{"compound": "AgHg2GaTe4", "space_group": "Pmn21", "method": "HSE06+D3", "magnetic moment [μB/atom]": 0.00}
{"compound": "BiScTe3", "space_group": "R3m", "system": "Te vacancy, site 3a at 0 0 0.82, in the growth that favours it most", "method": "r²SCAN+rVV10 with HSE06 band edges", "remark": "further charges may be stable", "ΔH_f (E_F = E_VBM + E_g/2) [eV]": 2.76}
{"compound": "Mg3ZnSe4", "space_group": "P-43m", "method": "r2SCAN", "κ_L along a at 300 K (BTE, r2SCAN) [W/m-K]": 16.26, "lattice thermal conductivity along the b axis at 300 K (BTE, r2SCAN) [W/m-K]": 16.26, "lattice thermal conductivity κ_L in the c direction at 300 K from the phonon BTE with the r2SCAN functional [W/m-K]": 16.26, "phonon mean free path at 50% cumulative lattice thermal conductivity at 300 K (BTE, r2SCAN) [nm]": 132.9, "average lattice thermal conductivity κ_L at 300 K without isotope scattering (Boltzmann transport equation, r2SCAN) [W/m-K]": 17.43, "Γ_4ph/Γ_total of heat-carrying phonons at 300 K (r2SCAN, BTE) [%]": 14.7}
{"compound": "matlockite-type bismuthyl iodide", "system": "T = 300 K", "method": "r²SCAN+rVV10", "median free path of the heat carriers [nm]": 17, "median v_g of heat-carrying phonons [km/s]": 1.7, "median lifetime of the phonons responsible for heat conduction [ps]": 10}
{"compound": "Pd5Te2", "space_group": "C2/m", "method": "r²SCAN+rVV10", "formation energy [eV per atom]": -0.28}
{"compound": "wurtsalt ZnZrN2", "system": "T = 600 K", "method": "r2SCAN", "50% thermal conductivity accumulation frequency at 100 nm grain size [cm-1]": 133, "90% thermal conductivity accumulation frequency at 100 nm grain size [cm-1]": 307}
{"compound": "CaZn5Al7", "space_group": "Imm2", "method": "r2SCAN", "cell volume per atom [Å^3/atom]": 16.6}
{"compound": "C6H2CaO4S", "space_group": "Pbcm", "method": "r²SCAN+rVV10", "E_above_hull [meV atom⁻¹]": 182, "cohesion energy [eV per atom]": 5.77, "theoretical density [g/cc]": 2.12}
{"compound": "Zn3InGaO6", "space_group": "R3m", "system": "Sn on In's site", "method": "DD-RSH-CAM", "E(+1/0) - E_VBM [eV]": 4.18, "E_CBM - E(+1/0) [eV]": 0.03}
{"compound": "Au(111) on ZrSi(210) (FeB structure)", "method": "r²SCAN+rVV10", "separation between the metal and substrate slabs [Å]": 1.89}
{"compound": "delafossite silver indium oxide", "space_group": "R-3m", "system": "uniaxially strained by +1% along [11-20]", "method": "HSE06", "calculated band gap E_g [eV]": 1.65, "experiment": "unstrained AgInO2 (R-3m): band gap 2.0 eV"}
{"compound": "MgHg2CdSe4", "space_group": "I-42m", "system": "(102) surface plane, MgHg2CdSe4 termination above MgHg2CdSe4", "method": "r²SCAN+rVV10", "out-of-plane displacement of outer selenium atoms (positive away from the slab centre) [Å]": 0.20, "out-of-plane displacement of outer magnesium atoms (positive away from the slab centre) [Å]": -0.53, "out-of-plane displacement of outer mercury atoms (positive away from the slab centre) [Å]": -0.54, "out-of-plane displacement of outer cadmium atoms (positive away from the slab centre) [Å]": -0.57}
{"compound": "Rb4Mg2PbSn", "space_group": "Amm2", "method": "r2SCAN", "Sn-site V_zz [×10²¹ V/m²]": 2.54, "tin electric field gradient (EFG) asymmetry parameter": 0.87}
{"compound": "BaSr3O4", "space_group": "Cmmm", "system": "(201) surface, ending in BaSr3O4 over BaSr3O4", "method": "r2SCAN", "surface formation energy [J/m²]": 0.52}
{"compound": "BeZn3TeS3", "space_group": "Imm2", "system": "Cm order with 42% unlike pairs", "method": "PBEsol", "onset energy of strong light absorption (abs. coeff. 10/μm) [eV]": 3.191, "reflectance at 589 nm [%]": 23.71, "refractive index at 589 nm": 2.896, "optical extinction coefficient at a wavelength of 589 nm": 0.074, "refractive index at 193 nm": 2.092, "optical extinction coefficient at a wavelength of 193 nm": 2.425}
{"compound": "EuAg2Te2", "space_group": "P-3m1", "method": "r²SCAN+rVV10", "Ag-site V_zz [×10²¹ V/m²]": -0.32, "silver electric field gradient (EFG) asymmetry parameter": 0.00, "Eu-site V_zz [×10²¹ V/m²]": 1.03, "europium electric field gradient (EFG) asymmetry parameter": 0.00, "size of the Eu NMR quadrupolar coupling C_Q [MHz]": 22.5, "highest nuclear quadrupole resonance frequency of europium [MHz]": 6.74}
{"compound": "CaAl2As2O7", "space_group": "R32", "system": "free carriers (electrons)", "method": "HSE06 with spin–orbit coupling", "(PF/τ)_max (300 K) [×10¹⁰ W/(m K² s)]": 15, "(PF/τ)_max (600 K) [×10¹⁰ W/(m K² s)]": 28, "(PF/τ)_max (900 K) [×10¹⁰ W/(m K² s)]": 36}
{"compound": "Cs2PaI5F", "space_group": "I4mm", "method": "r²SCAN+rVV10", "formation energy [eV per atom]": -1.86}
{"compound": "Sr6TiO8", "space_group": "Fm-3m", "system": "F_O center, 24e Wyckoff site, (x, y, z) = (0.2, 0, 0)", "method": "r²SCAN with HSE06 band edges", "remark": "further charges may be stable; Its formation energy is below zero at every Fermi level, so either the crystal takes up this defect in bulk, or a competing phase that would limit it isn't listed", "unpaired-spin count for q = +1": 0.00, "unpaired-spin count for q = 0": 1}
{"compound": "TiCu2", "space_group": "Cmcm", "system": "at 600 K", "method": "r2SCAN", "remark": "metallic, and in good metals electrons carry most of the heat; the lattice part leaves out scattering by electrons, so may be too high", "κ_L along a [W/m-K]": 4.2, "κ_ph ∥ b [W/m-K]": 4.1, "lattice thermal conductivity along the c axis [W/m-K]": 3.7}
{"compound": "rubidium closo-dodecaborate", "space_group": "Fm-3", "system": "free carriers (electrons)", "method": "r²SCAN with spin–orbit coupling", "Seebeck coefficient α for a doping density of 1e+18/cm³ at 600 K [uV/K]": -509, "Seebeck coefficient α for a doping density of 1e+19/cm³ at 600 K [uV/K]": -313, "Seebeck coefficient α for a doping density of 1e+20/cm³ at 600 K [uV/K]": -135}
{"compound": "Mo7Ni", "space_group": "P2/m", "method": "BEEF-vdW", "mean density of states in a window of roughly ±0.2 eV centred on E_F [states/eV per atom]": 0.856}
{"compound": "LaNiAsO6", "space_group": "P-6c2", "method": "r2SCAN", "theoretical density [g/cc]": 5.68, "cohesion energy [eV per atom]": 5.16}
{"compound": "ferric oxychloride", "space_group": "Pmmn", "method": "LDA, Reuss's bound, as under hydrostatic pressure", "bulk modulus B_0 [GPa]": 38, "experiment": "bulk modulus 45 GPa (FeOCl type, 6 K, XRD equation of state)"}